First-principles data

Within r2SCAN meta-GGA, orthorhombic NiInZrSe3 (space group Cmcm) is found to have a magnitude of e²qQ/h at the In site of 13.9 MHz, a position of the highest-frequency peak in the indium NQR spectrum of 2.12 MHz, a Vzz at the Zr nucleus of -1.93 ×10²¹ V/m², a (Vxx − Vyy)/Vzz at the Zr site of 0.46, a magnitude of e²qQ/h at the Zr site of 8.21 MHz and a position of the highest-frequency peak in the zirconium NQR spectrum of 2.37 MHz.

tetragonal Hf3Si2 (space group P4/mbm) (+1% biaxial strain in (001), no Poisson relaxation) was studied in HSE06 hybrid DFT, where its calculated energy gap equals 0.00 eV.

A (111)-oriented surface of cubic ZrPtSn (space group F-43m) (terminated by Sn over Pt, from the bulk band edges) was studied in r2SCAN meta-GGA, where its surface electron affinity (EA) equals 3.54 eV.

monoclinic AsOF (space group P21) was studied in r²SCAN+rVV10 and r²SCAN, where its frequency of the strongest Raman-active phonon equals 501 cm^-1, its Raman peak area percent (strongest line) equals 32, its scattering efficiency of the strongest Raman line equals 140 ×10⁻⁹ per cm per sr, its differential Raman cross section per unit volume summed over all lines equals 440 ×10⁻⁹ per cm per sr and its mean ε∞ equals 2.88.

monoclinic La2Ta2O7F2 (space group C2/m) (T = 600 K) was studied in r2SCAN meta-GGA, where its frequency below which phonons contribute 50% of κL in 100 nm grains equals 78 cm^-1 and its frequency below which phonons contribute 90% of κL in 100 nm grains equals 380 cm^-1.

Within r2SCAN meta-GGA, orthorhombic TaNb2MoCo2 (space group Fmm2) is found to have a bulk modulus B0 of 234 GPa.

Within r2SCAN meta-GGA, orthorhombic YPaS3 (space group Pnma) is found to have a Fermi-level DOS including spin-orbit effects of 0.31 per eV per atom.

tetragonal Cs2TaBr2Cl4 (space group I4/mmm) was studied in r²SCAN+rVV10, where its E_form equals -1.89 eV atom⁻¹.

BaHg3Sb (space group I4mm) was studied in r²SCAN+rVV10, where its worst-axis ρ0λ equals 59.4 ×10⁻¹⁶ Ω m².

orthorhombic Ba2WO5 (space group Pnma) was studied in r²SCAN shifted to the HSE06 gap, where its refractive index in the long-wavelength limit equals 2.07, its ε∞ equals 4.30, its index of refraction n for 589 nm light equals 2.12, its Δn(λ → ∞) equals 0.033, its birefringence Δn at 589 nm equals 0.037 and its νd equals 29.

Within DFT (PBEsol), substitutional scandium on the titanium site (next to 4 Cu and 4 Ru) in orthorhombic Ti4Ru3Cu (space group Pmmm) (substituted fraction x = 1/16) is found to have a DOS within ~0.4 eV of EF of 0.609 states/eV per atom.

RbPdPuTe3 (space group P21/m) was studied in r²SCAN+rVV10, where its Vzz at the Rb nucleus equals -1.71 ×10²¹ V/m², its magnitude of e²qQ/h at the Rb site equals 5.51 MHz, its position of the highest-frequency peak in the rubidium NQR spectrum equals 2.78 MHz, its Vzz at the Pd nucleus equals -9.40 ×10²¹ V/m² and its (Vxx − Vyy)/Vzz at the Pd site equals 0.85.

orthorhombic Zr2O(AsO4)2 (space group Cmce) was studied in r²SCAN with spin–orbit coupling, where its valence-band spin-splitting energy equals 0.00 meV, its valence-band spin-splitting coefficient α equals 0.00 eV Å, its conduction-band spin splitting Δc equals 0.00 meV and its conduction-band spin-splitting coefficient α equals 0.00 eV Å.

Within PET-MAD-S 1.6 (machine-learned potential), Mo substituting for Nb (next to 9 Nb and 5 Ta) in Ta2Nb5 (space group C2/m) (1 in 20) is found to have an energy of substitution of -0.23 eV.

Within HISS, rhombohedral ordered CdSe0.2Te0.8 (space group R3m) (in the Hg5SeTe4 lattice) is found to have a calculated min. direct gap of 1.566 eV. Experiment gives unstrained CdSe0.2Te0.8 (alloy, F-43m) a band gap of 1.43 eV (photoluminescence).

Within r2SCAN meta-GGA, hexagonal TiCrIr6 (space group P-6m2) is found to have a mean atomic volume of 14.0 Å3/atom.